DFT results

Within DFT (PBEsol), NaI (space group Fm-3m) is found to have a mean atomic volume of 32.9 Å³/atom. When it is measured, the volume is 33.90 Å³/atom (diffraction).